1. InGaSeTe in R3m: SevenNet-0+D3(BJ) (machine-learned potential) VRH shear modulus G 8.56 GPa, Young's modulus (Voigt–Reuss–Hill average) 23.20 GPa, single-crystal elastic constant C11 42.90 GPa, single-crystal elastic constant C12 20.40 GPa, single-crystal elastic constant C13 16.92 GPa, single-crystal elastic constant C33 46.47 GPa
2. SrAlGeH in P3m1: PBEsol VRH shear modulus G 42.28 GPa, Young's modulus (Voigt–Reuss–Hill average) 100.0 GPa, single-crystal elastic constant C11 144.6 GPa, single-crystal elastic constant C12 38.26 GPa, single-crystal elastic constant C13 23.00 GPa, single-crystal elastic constant C33 60.91 GPa
3. ZrWC in P3m1: PET-OMat-S (machine-learned potential) VRH shear modulus G 89.83 GPa, Young's modulus (Voigt–Reuss–Hill average) 234.8 GPa, single-crystal elastic constant C11 372.3 GPa, single-crystal elastic constant C12 106.7 GPa, single-crystal elastic constant C13 124.6 GPa, single-crystal elastic constant C33 365.9 GPa
4. Nowotny–Juza CdLiN: PBEsol VRH shear modulus G 30.49 GPa, Young's modulus (Voigt–Reuss–Hill average) 82.89 GPa, single-crystal elastic constant C11 200.3 GPa, single-crystal elastic constant C12 47.17 GPa, single-crystal elastic constant C44 14.60 GPa, VRH Poisson's ratio 0.359
5. rock-salt TlBr in Fm-3m: PET-OMAD-S (machine-learned potential) VRH shear modulus G 6.70 GPa, Young's modulus (Voigt–Reuss–Hill average) 18.24 GPa, single-crystal elastic constant C11 49.32 GPa, single-crystal elastic constant C12 8.20 GPa, single-crystal elastic constant C44 2.41 GPa, VRH Poisson's ratio 0.361 [experiment: TlBr (CsCl type, Pm-3m): shear modulus = 8.96 GPa (single crystal, 298 K, Hill average of single-crystal constants, ultrasonic pulse); TlBr (Pm-3m): Young's modulus = 24 GPa, Poisson's ratio = 0.33]
6. MoW2N3 in No. 187: PET-MAD-S 1.6 (machine-learned potential) VRH shear modulus G 120.9 GPa, Young's modulus (Voigt–Reuss–Hill average) 322.1 GPa, single-crystal elastic constant C11 505.8 GPa, single-crystal elastic constant C12 198.3 GPa, single-crystal elastic constant C13 223.5 GPa, single-crystal elastic constant C33 592.7 GPa
7. zinc-blende cadmium monosulfide: PET-OMAD-S+D3(BJ) (machine-learned potential) VRH shear modulus G 15.51 GPa, Young's modulus (Voigt–Reuss–Hill average) 43.11 GPa, single-crystal elastic constant C11 75.86 GPa, single-crystal elastic constant C12 59.39 GPa, single-crystal elastic constant C44 23.67 GPa, VRH Poisson's ratio 0.389 [experiment: CdS (P63mc): Poisson's ratio = 0.38; CdS (hexagonal, P63mc): shear modulus = 15 GPa (polycrystal, 293 K), Young's modulus = 42 GPa (polycrystal, 293 K)]
8. full-Heusler SnPd2Lu: PET-OMAD-S (machine-learned potential) VRH shear modulus G 31.17 GPa, Young's modulus (Voigt–Reuss–Hill average) 86.09 GPa, single-crystal elastic constant C11 142.8 GPa, single-crystal elastic constant C12 109.2 GPa, single-crystal elastic constant C44 47.11 GPa, VRH Poisson's ratio 0.381
9. B3N2P in No. 44: PBEsol VRH shear modulus G 251.7 GPa, Young's modulus (Voigt–Reuss–Hill average) 577.1 GPa, VRH Poisson's ratio 0.147, empirical Vickers hardness estimate 38.00 GPa, longitudinal wave velocity of the polycrystalline aggregate 13.55 km/s
10. Ru3Nb2Ti in No. 123: PET-OMAD-S (machine-learned potential) VRH shear modulus G 67.62 GPa, Young's modulus (Voigt–Reuss–Hill average) 184.8 GPa, single-crystal elastic constant C11 329.2 GPa, single-crystal elastic constant C12 152.1 GPa, single-crystal elastic constant C13 201.7 GPa, single-crystal elastic constant C33 305.7 GPa
11. HgZnSe2 in P63mc: r2SCAN+D3(BJ) VRH shear modulus G 19.30 GPa, Young's modulus (Voigt–Reuss–Hill average) 52.13 GPa, single-crystal elastic constant C11 80.47 GPa, single-crystal elastic constant C12 45.33 GPa, single-crystal elastic constant C13 42.00 GPa
12. CdPb3Te4 in No. 166: PET-OMAD-S (machine-learned potential) VRH shear modulus G 16.30 GPa, Young's modulus (Voigt–Reuss–Hill average) 43.37 GPa, single-crystal elastic constant C11 61.56 GPa, single-crystal elastic constant C12 32.27 GPa, single-crystal elastic constant C13 34.87 GPa, single-crystal elastic constant C33 56.01 GPa
13. zinc-blende gallium monophosphide in No. 216: PBEsol VRH shear modulus G 53.54 GPa, Young's modulus (Voigt–Reuss–Hill average) 132.7 GPa, single-crystal elastic constant C11 135.0 GPa, single-crystal elastic constant C12 59.55 GPa, single-crystal elastic constant C44 67.70 GPa, highest Γ-point phonon frequency of the simulation cell 358.9 1/cm [experiment: shear modulus = 56 GPa (polycrystal, 298 K), Young's modulus = 142.9 GPa (zincblende, isotropic polycrystal average), C11 = 140 GPa, C12 = 62.53 GPa (zincblende, single crystal, 300 K, n-type, 1-8e16 cm-3), C44 = 70.33 GPa (single crystal, 300 K)]
14. AgLaSb2 in No. 129, P = 4 GPa: PBEsol VRH shear modulus G 41.62 GPa, Young's modulus (Voigt–Reuss–Hill average) 107.8 GPa, single-crystal elastic constant C11 144.0 GPa, single-crystal elastic constant C12 73.63 GPa, single-crystal elastic constant C13 69.23 GPa, single-crystal elastic constant C33 97.42 GPa
15. β-plumbous fluoride: PET-OMAD-S (machine-learned potential) VRH shear modulus G 19.08 GPa, Young's modulus (Voigt–Reuss–Hill average) 52.33 GPa, single-crystal elastic constant C11 95.65 GPa, single-crystal elastic constant C12 53.62 GPa, single-crystal elastic constant C44 17.89 GPa, VRH Poisson's ratio 0.371 [experiment: shear modulus = 22.43 GPa (fluorite, 298 K, Hill average of single-crystal elastic constants, resonance), Young's modulus = 60.6 GPa (β), C11 = 93.4 GPa (CaF2 type, single crystal, 298 K), C12 = 47.2 GPa (fluorite, single crystal), C44 = 24.54 GPa (fluorite, single crystal), Poisson's ratio = 0.33 (β)]
16. PbCa3S4 in No. 221: PET-OMAD-S (machine-learned potential) VRH shear modulus G 34.68 GPa, Young's modulus (Voigt–Reuss–Hill average) 86.92 GPa, highest Γ-point phonon frequency of the simulation cell 216.2 1/cm, CaS–PbS mixing energy (Fm-3m endmembers as reference) 15.77 meV atom⁻¹, VRH Poisson's ratio 0.253, longitudinal wave velocity of the polycrystalline aggregate 5.091 km/s
17. ZrGeN2 in No. 166: PET-OMat-S (machine-learned potential) VRH shear modulus G 83.10 GPa, Young's modulus (Voigt–Reuss–Hill average) 207.6 GPa, single-crystal elastic constant C11 279.3 GPa, single-crystal elastic constant C12 73.03 GPa, single-crystal elastic constant C13 70.66 GPa, single-crystal elastic constant C33 256.5 GPa
18. CaPbTe2 in P4/mmm: PET-OMAD-S (machine-learned potential) VRH shear modulus G 21.75 GPa, Young's modulus (Voigt–Reuss–Hill average) 55.45 GPa, highest Γ-point phonon frequency of the simulation cell 149.9 1/cm, CaTe–PbTe mixing energy (Fm-3m endmembers as reference) 11.21 meV atom⁻¹, VRH Poisson's ratio 0.275, longitudinal wave velocity of the polycrystalline aggregate 3.303 km/s
19. B20 cobalt monosilicide: PBEsol VRH shear modulus G 128.0 GPa, Young's modulus (Voigt–Reuss–Hill average) 326.4 GPa, single-crystal elastic constant C11 407.9 GPa, single-crystal elastic constant C12 159.1 GPa, single-crystal elastic constant C44 130.4 GPa, VRH Poisson's ratio 0.275 [experiment: C11 = 345.3 GPa (single crystal, 300 K), C12 = 131.3 GPa (single crystal, 300 K), C44 = 115.9 GPa (single crystal, 300 K)]
20. antifluorite Rb2S in Fm-3m, -1.6% biaxial strain in the (001) plane: PBEsol VRH shear modulus G 8.16 GPa, Young's modulus (Voigt–Reuss–Hill average) 21.55 GPa, strain energy 3.165 meV atom⁻¹, direction-averaged in-plane stress σ_ip (positive for tension) -0.580 GPa, VRH Poisson's ratio 0.321
21. wurtzite silver monoiodide, P = 1 GPa: PBEsol VRH shear modulus G 5.42 GPa, Young's modulus (Voigt–Reuss–Hill average) 15.55 GPa, single-crystal elastic constant C11 46.44 GPa, single-crystal elastic constant C12 36.67 GPa, single-crystal elastic constant C13 33.99 GPa [experiment: AgI (P63mc) at ambient pressure: C12 = 21.3 GPa (295 K); AgI (wurtzite, P63mc) at ambient pressure: C11 = 29.3 GPa (298 K); AgI (β, P63mc) at ambient pressure: shear modulus = 4.4 GPa, Young's modulus = 12 GPa, C13 = 19.6 GPa (single crystal, 298 K, constant electric field)]
22. zinc-blende boron monophosphide in No. 216, +2% strain applied along the [111] axis: PBEsol VRH shear modulus G 159.5 GPa, Young's modulus (Voigt–Reuss–Hill average) 358.5 GPa, strain energy 5.698 meV atom⁻¹, uniaxial stress (tension positive) 7.863 GPa, VRH Poisson's ratio 0.124 [experiment: unstrained BP (F-43m): shear modulus = 136 GPa, Young's modulus = 362 GPa (polycrystal, nanoindentation), Poisson's ratio = 0.19]
23. B2 RuAl: SevenNet-0 (machine-learned potential) VRH shear modulus G 57.55 GPa, Young's modulus (Voigt–Reuss–Hill average) 155.8 GPa, single-crystal elastic constant C11 241.2 GPa, single-crystal elastic constant C12 144.9 GPa, single-crystal elastic constant C44 64.84 GPa, VRH Poisson's ratio 0.353 [experiment: shear modulus = 106 GPa (polycrystal, experimental column of Table 8), Young's modulus = 267 GPa (B2), Poisson's ratio = 0.28 (polycrystal, experimental column of Table 8)]
24. PdNiPt2Si4 in No. 6, 1/1 superlattice: MACE-MPA-0 (machine-learned potential) VRH shear modulus G 68.28 GPa, Young's modulus (Voigt–Reuss–Hill average) 180.5 GPa, highest Γ-point phonon frequency of the simulation cell 386.7 1/cm